Calculated properties

Task: estimate the GFN1-xTB (tight binding) result for Ge4Si3C in Pm (remark: doubtful: it relaxed to a cell whose proportions differ from the given one's by over 8%).
Answer: lowest optical phonon at the zone centre (negative if imaginary) 60.10 cm⁻¹

When MgTe (F-43m) at ambient pressure is measured, the band gap is 3.6 eV.
Q: What does GW (G₀W₀@r²SCAN) give for MgTe in Fm-3m (pressure: 0.5 GPa)?
A: The theoretical smallest direct gap is 3.478 eV.

Task: estimate the r2SCAN meta-GGA result for Ca4Au9Al13 in P-6m2.
Answer: nearest neighbours (Au–Al) 2.49 Å and nearest neighbours (Ca–Au) 3.17 Å

Q: What does r²SCAN+D3(BJ)-ATM+SOC give for S replacing Sb (S_Sb) in In2Al2As3Sb in P3m1 (site fraction 1/4) (remark: doubtful: it includes the strain energy of another functional's geometry)?
A: The substitution energy is -0.45 eV.

Task: estimate the r2SCAN meta-GGA result for Tl2PbTa2O7 in I4/mmm.
Answer: quadrupole coupling size (Ta) 837 MHz and highest NQR line (Ta) 179 MHz

Q: What does optB86b-vdW give for a neutral vacancy on the Ga sublattice (V_Ga) (site 5 of 5) in InGa5As3Sb3 in Pmm2 (24-atom cell, μ_i = μ_i(pure element)) (remark: doubtful: it includes the strain energy of another functional's geometry)?
A: The defect formation energy is 2.72 eV.

Q: What does r²SCAN+U+rVV10 give for NiCo2O6 in C2/m?
A: The quadrupole coupling size (Co) is 136 MHz and the highest NQR line (Co) is 28.9 MHz.

Task: estimate the r2SCAN meta-GGA result for Ti4PtN2 in Cmcm.
Answer: interband ε2 (3 eV) 13 and interband ε2 (5 eV) 9.6

Q: What does HSE06 hybrid DFT give for ZnCrO3 in C2/c?
A: The sizes of the largest moments within atomic spheres (Cr) is 1.71 μB.

Task: estimate the r²SCAN with HSE06 band edges result for O replacing P (O_P) in RhSbP in P21/c (at the allowed chemical potentials that minimize its formation energy).
Answer: formation energy with Fermi level in mid gap 2.61 eV

When CdSc2S4 (Fd-3m) is measured, the band gap is 2.3 eV (spinel).
Task: estimate the QSGW with the vertex result for spinel CdSc2S4 (geometry: r2SCAN).
Answer: theoretical band gap 2.55 eV

Task: estimate the r2SCAN meta-GGA result for In6TeO12 in R-3.
Answer: electronic permittivity 4.32, ionic permittivity 10.3, refractive index 2.08, birefringence 0.021, reflectance below the gap 0.123 and electronic polarisability 29.3 Å³ per formula unit

Task: estimate the optB88-vdW result for I replacing S (I_S) (next to 1 Mo and 2 Nb) in NbMo2ReS8 in Pmm2 (site fraction 1/16) (remark: doubtful: it includes the strain energy of another functional's geometry).
Answer: substitution energy 0.98 eV

Task: estimate the r2SCAN meta-GGA result for Ba2Ag5Al3 in Ibam.
Answer: energy of formation -0.20 eV/atom

Task: estimate the r2SCAN meta-GGA result for Ag6NbF12 in R-3.
Answer: mean Bader charge (Ag) 0.88 e, mean Bader charge (Nb) 3.14 e and mean Bader charge (F) -0.70 e

Q: What does r2SCAN meta-GGA give for Ag2MgInS4 in I-4?
A: The reflectance (450 nm) is 16 %, the reflectance (550 nm) is 12 %, the reflectance (633 nm) is 11 % and the reflectance (650 nm) is 10 %.